{"compound": "Li3VS2Se2", "space_group": "Cmm2", "method": "LDA", "average ε∞": 3.483, "long-wavelength index of refraction (isotropic average)": 1.866}
{"compound": "HfV2", "space_group": "I4/mmm", "expt.": "HfV2 (Fd-3m): volume = 16.54 Å³/atom (diffraction)", "method": "SevenNet-l3i5 (machine-learned potential)", "atomic volume [Å³/atom]": 16}
{"compound": "Ga2Te3", "space_group": "I41md", "method": "r²SCAN+rVV10", "band gap pressure coefficient [meV/GPa]": -103, "computed band gap volume deformation potential [eV]": 2.16, "computed dE_g^dir/d ln V [eV]": 0.53, "bulk modulus [GPa]": 20.9}
{"compound": "ScAlCO", "space_group": "P63mc", "system": "C on O's site", "method": "r²SCAN with HSE06 band edges", "remark": "further charges may be stable", "emission bandwidth at 300 K for electron capture by a center of charge -1 [eV]": 0.42}
{"compound": "GeW2Si3O14", "space_group": "P2", "method": "HSE06", "computed bandgap [eV]": 4.8}
{"compound": "In6ReO12", "space_group": "R-3", "method": "r2SCAN", "energy above the ground-state hull [meV atom⁻¹]": 43, "E_coh [eV per atom]": 4.74, "crystallographic density Dx [g/cm3]": 7.57, "formation energy per atom including spin-orbit coupling [eV per atom]": -1.785}
{"compound": "CsMgGaBr4", "space_group": "P2_1/m", "method": "r²SCAN+rVV10 shifted to the HSE06 gap", "direct absorption onset at α = 1 μm⁻¹ [eV]": 3.92, "computed onset–gap separation (E_onset − E_gap) [eV]": 0.01, "direct absorption onset at α = 10 μm⁻¹ [eV]": 4.18, "direct contribution to the absorption coefficient at 589 nm [per μm]": 0.00, "η_max of an ideal 0.5 μm thick solar cell (direct transitions only) [%]": 0.1}
{"compound": "kochkarite (PbBi4Te7)", "space_group": "P-3m1", "system": "temperature: 600, bands: hse06", "method": "Boltzmann transport with scattering in proportion to the density of states (r²SCAN's bands fitted to HSE06's, with spin-orbit coupling)", "S (undoped, T = 600 K, τ⁻¹ ∝ DOS) [μV K⁻¹]": 6}
{"compound": "CaCl2", "space_group": "P4_2/mnm", "system": "(101) facet, film thickness 6.9 Å", "method": "PBEsol", "surface ionization potential (IP) [eV]": 7.4}
{"compound": "CuPd2Se4", "space_group": "Fd-3m", "method": "r2SCAN", "incompressibility [GPa]": 86}
{"compound": "Na3PmBi2Te6", "space_group": "C2/m", "method": "r²SCAN+rVV10 shifted to the HSE06 gap", "n(0)": 3.21, "optical permittivity ε_opt": 10.3, "index of refraction at 589 nm": 4.03, "double refraction at long wavelengths": 0.291, "Δn(589 nm)": 0.720, "direct absorption onset at α = 1 μm⁻¹ [eV]": 2.44}
{"compound": "C16H24CaN6O10S4", "space_group": "P-1", "method": "r²SCAN+rVV10", "occupation n_1s per H atom": 0.5, "VBM-referenced center of mass of the occupied H 1s partial DOS [eV]": -6.86, "occupation n_3p per S atom": 3.0, "VBM-referenced center of mass of the occupied S 3p partial DOS [eV]": -2.68}
{"compound": "TlCrBr3", "space_group": "Pm-3m", "method": "HSE06", "computed band gap in one spin channel [eV]": 4.45}
{"compound": "NiRh4Pt4", "space_group": "I4/mmm", "method": "r2SCAN", "unscreened Drude plasma frequency ħω_p [eV]": 6.17, "localised surface plasmon Q factor (−ε1/ε2) for 633 nm light": 0.93, "solar absorptance αs (opaque) [%]": 21, "luminous transmittance of a 10 nm thick film [%]": 14, "width of the photon-energy range with hyperbolic dispersion [eV]": 0.00, "interband ε2 averaged over 800–2500 nm": 78}
{"compound": "Rb2Pb2AsP", "space_group": "P3m1", "method": "r²SCAN+rVV10", "effective mass of electrons in the (001) plane [m0]": 0.20, "electron effective mass along c [m0]": 0.49}
{"compound": "Zr62Nb22Si6P10 metallic glass (at.%)", "method": "r2SCAN", "remark": "a learned potential made the glass; not converged", "Seebeck coefficient (300 K) [μV K⁻¹]": 2.3}
{"compound": "Ni2CoS4", "space_group": "Imma", "method": "r2SCAN", "Im ε_inter at ħω = 3 eV": 12, "Im ε_inter at ħω = 5 eV": 4.7}
{"compound": "Sc4PdInGa2", "space_group": "R-3m", "method": "r2SCAN", "Im ε_inter at ħω = 3 eV": 14, "Im ε_inter at ħω = 5 eV": 11}
{"compound": "h-HfRuP", "method": "PBEsol", "incompressibility [GPa]": 240}
{"compound": "Ba3Au4In4", "space_group": "I-43m", "method": "r2SCAN", "colour parameter L*": 78, "color coordinate a*": -6, "colour coordinate b*": -3, "chroma in the CIE L*a*b* colour space": 7}
{"compound": "AsS2", "space_group": "C2", "method": "optB88-vdW", "atomic volume [Å³/atom]": 23}
{"compound": "CoPd4Zn", "space_group": "P4/mmm", "method": "PBEsol+DMFT", "largest long-lived d-shell local moment in the paramagnetic state [Bohr magnetons]": 1.884, "highest instantaneous on-site magnetic moment of the d electrons [Bohr magnetons]": 1.986}
{"compound": "Ba2MnNbO6", "space_group": "I4/mmm", "system": "at 300 K", "method": "r²SCAN+U", "intragrain lattice thermal conductivity along a for a grain size of 100 nm [W/mK]": 5.2, "intragrain lattice thermal conductivity along b for a grain size of 100 nm [W/mK]": 5.2, "lattice thermal conductivity along the c axis within a single 100 nm grain [W/mK]": 3.7}
{"compound": "HfNi8", "space_group": "I4/mmm", "method": "PBEsol", "average DOS within approximately ±0.2 eV of the Fermi level [states/eV per atom]": 1.315, "spin polarization near EF [%]": -46.56, "largest on-site spin moment [Bohr magnetons]": 0.306}
{"compound": "NaCeP2Se6", "space_group": "P2_1/c", "expt.": "volume = 25.52 Å³/atom (293 K, diffraction)", "method": "r²SCANh", "atomic volume [Å³/atom]": 26}
{"compound": "AgCuAl2Te4", "space_group": "I-4", "method": "r²SCAN + spin-orbit coupling", "Seebeck coefficient at zero doping and T = 900 K [μV K⁻¹]": -432}
{"compound": "Cd6BeNiCr16S32", "space_group": "Cm", "method": "r2SCAN", "atomic volume [Å³/atom]": 19}
{"compound": "CuAuSe2S2", "space_group": "P2_1/m", "method": "r²SCAN + spin-orbit coupling", "SOC-induced valence-band spin splitting [meV]": 0.00, "α (VB spin splitting) [eV Å]": 0.00, "spin-orbit-induced spin splitting in the conduction band [meV]": 0.00, "k-linear conduction-band spin-splitting coefficient [eV Å]": 0.00}
{"compound": "In2AsSe", "space_group": "R-3m", "method": "r2SCAN", "elastic stiffness constant C11 [GPa]": 115, "elastic stiffness constant C12 [GPa]": 41.3, "elastic stiffness constant C13 [GPa]": 44.5, "elastic stiffness constant C33 [GPa]": 112, "elastic stiffness constant C44 [GPa]": 36.1, "elastic stiffness constant C14 [GPa]": 2.5}
{"compound": "MgY2GaO", "space_group": "P4/mmm", "method": "PBEsol", "incompressibility [GPa]": 86}
{"compound": "CsPrCdTe3", "space_group": "Cmcm", "expt.": "density = 5.515 g/cm³ (orthorhombic, calculated from X-ray cell)", "method": "r²SCAN+rVV10", "shear elastic modulus [GPa]": 12.5, "E-modulus [GPa]": 31.2, "ν": 0.24, "crystallographic density Dx [g/cm3]": 5.50, "bulk modulus [GPa]": 19.0, "universal elastic anisotropy index": 1.6}
{"compound": "Cr2RhPt", "space_group": "Pmm2", "method": "r2SCAN", "principal EFG component Vzz at the Rh site [×10²¹ V/m²]": 1.68, "EFG asymmetry (Rh)": 0.78}